DFT results

* tetragonal Ag8Y in I4/mmm, tetragonal: r²SCAN volume per atom 18.6 Å³ per atom
* tetragonal Al2GaInP4 in P-42m, tetragonal: HSE volume per atom 21.6 Å³ per atom
* monoclinic Cr2Na2Se6Sn in C2/m, monoclinic: r²SCAN volume per atom 23.5 Å³ per atom
* trigonal cadmium hydroxide in P-3m1, trigonal: r2SCAN+rVV10 volume per atom 9.7 Å³ per atom [expt.: Cd(OH)2 (Cm): volume 9.85 Å³/atom (diffraction)]
* triclinic C11H12F6 in P-1, triclinic: r2SCAN+rVV10 volume per atom 8.9 Å³ per atom
* hexagonal ordered ZrBr1.5Cl1.5 in P-62m, hexagonal: r2SCAN+rVV10 volume per atom 28.9 Å³ per atom
* tetragonal CoGaRuZr in P4/nmm, tetragonal: GGA-PBEsol volume per atom 14.2 Å³ per atom
* tetragonal CsI6RbSn in P4/nmm, tetragonal: GGA-PBEsol volume per atom 42.3 Å³ per atom
* Y2ScInN4 in Cmmm: r²SCAN volume per atom 13.4 Å³ per atom
* trigonal HfSSe in P3m1, trigonal: rVV10 volume per atom 24.2 Å³ per atom
* monoclinic Ca7LiO16V8 in C2/m, monoclinic: r²SCAN volume per atom 11.2 Å³ per atom
* tetragonal NbPd3Zn2 in P4/mmm, tetragonal: GGA-PBEsol volume per atom 14.4 Å³ per atom